DFT results

We ran HSE06 on As2 In5 N2 P1 (space group R3m, rhombohedral) ((0001)-plane biaxial strain: +1.6%) and found that its calculated band gap E_g is 0.00 eV.
We ran LDA on MgCo2AsP (space group Fmm2) (Fmm2 order) and found that its calculated band gap E_g is 0.00 eV.
We ran r²SCAN on Al1 O2 Pt1 (space group P63/mmc, hexagonal) and found that its calculated band gap E_g is 0.00 eV.
When C12H14N2O2S4 (space group P21/c, monoclinic) is calculated with r2SCAN+rVV10, the calculated band gap E_g is 1.45 eV.
When Ce2 K1 Nb1 O6 (space group C2/m, monoclinic) is calculated with HSE06, the calculated band gap E_g is 2.83 eV.
When B2 Ga1 Nb4 P1 (space group P-6m2, hexagonal) is calculated with r²SCAN, the calculated band gap E_g is 0.00 eV.
When Cl6 Os1 (space group P-31m, trigonal) is calculated with HSE06, the calculated band gap E_g is 0.00 eV.
We ran r2SCANh on AuZn16Ge8Si8As31 (space group P1) and found that its calculated band gap E_g is 0.90 eV.
When Au3 Cs1 Se2 (space group P-3m1, trigonal) is calculated with r2SCAN+rVV10, the calculated band gap E_g is 1.96 eV.
We ran DD-RSH-CAM on K3 Rb1 S2 (space group P-4m2, tetragonal) (constrained to the CsK3S2 lattice) and found that its calculated band gap E_g is 4.24 eV.
We ran HSE06 on ZnAu2GeTe4 (space group I-42m) and found that its calculated band gap E_g is 0.00 eV.
We ran r²SCAN on Ir1 Rh3 Si4 Th2 (space group P-4m2, tetragonal) and found that its calculated band gap E_g is 0.00 eV.
When Ag1 Cs2 Nb1 Te4 (space group C2, monoclinic) is calculated with HSE06, the calculated band gap E_g is 1.66 eV.
We ran r2SCAN+rVV10 on C15H13N5O (space group P-1) and found that its calculated band gap E_g is 3.90 eV.
We ran PBEsol+DMFT on Ir1 La1 Pd1 (space group Imma, orthorhombic) and found that its calculated band gap E_g is 0.00 eV.
When Hg1 Li2 O4 Si1 (space group Pmn21, orthorhombic) is calculated with HSE06, the calculated band gap E_g is 3.10 eV.
When LiGaCr4S8 (space group F-43m) is calculated with HSE06, the calculated band gap E_g is 2.13 eV.
When Al1 Co1 Fe1 Ti1 (space group F-43m, cubic) is calculated with HSE06, the calculated band gap E_g is 1.45 eV.
When RhPd3 (space group I4/mmm) is calculated with r²SCAN, the calculated band gap E_g is 0.00 eV.
We ran HSE06 with spin-orbit coupling on cadmium telluride (CdTe) (space group Pnma, orthorhombic) and found that its calculated band gap E_g is 1.37 eV. Measurements on CdTe (F-43m) find a band gap of 1.56 eV (0 K).
When N3 Nb5 Ta1 (space group Cm, monoclinic) is calculated with vdW-DF3-opt2, the calculated band gap E_g is 0.00 eV.
When Ti2V2N3 (space group C2/m) is calculated with HSE06, the calculated band gap E_g is 0.00 eV.
We ran HSE06 on CaScSb (space group P4/nmm) and found that its calculated band gap E_g is 0.00 eV.
We ran HSE06 on Mo2 V5 (space group C2/m, monoclinic) and found that its calculated band gap E_g is 0.00 eV.
When As1 B3 In1 Sb3 (space group Pmm2, orthorhombic) is calculated with HSE06, the calculated band gap E_g is 0.00 eV.
When S8 Se2 Sn5 (space group C2/m, monoclinic) is calculated with r2SCAN+D3(BJ)-ATM (remark: doubtful: the k-points may have missed a band edge, or a crossing of bands), the calculated band gap E_g is 1.31 eV. Measurements on SnS1.6Se0.4 (alloy, P-3m1) find an optical gap of 1.9 eV (300 K, piezoreflectance).
When tin selenide (SnSe) (space group R3m, rhombohedral) is calculated with HSE06 (remark: without spin-orbit coupling), the calculated band gap E_g is 0.19 eV. Measurements on SnSe (orthorhombic distorted rock salt) find a band gap of 0.9 eV (300 K, indirect).
We ran PBEsol on Cu1 Ga2 Li1 S1 Se3 (space group Cm, monoclinic) and found that its calculated band gap E_g is 0.62 eV.
When K1 Na1 P1 Rb1 (space group P63mc, hexagonal) is calculated with r²SCAN, the calculated band gap E_g is 0.71 eV.
When phosphorus oxynitride (PON) (space group C2, monoclinic) is calculated with DD-r2SCANH, the calculated band gap E_g is 6.57 eV.
When Fe3 Mn1 Ni2 Pt6 (space group C2/m, monoclinic) is calculated with HLE17 (remark: not the ground state), the calculated band gap E_g is 0.00 eV.
When Al3 Ga5 S3 Se5 (space group P3m1, trigonal) (at p = 3 GPa) is calculated with GLLB-SC, the calculated band gap E_g is 1.47 eV.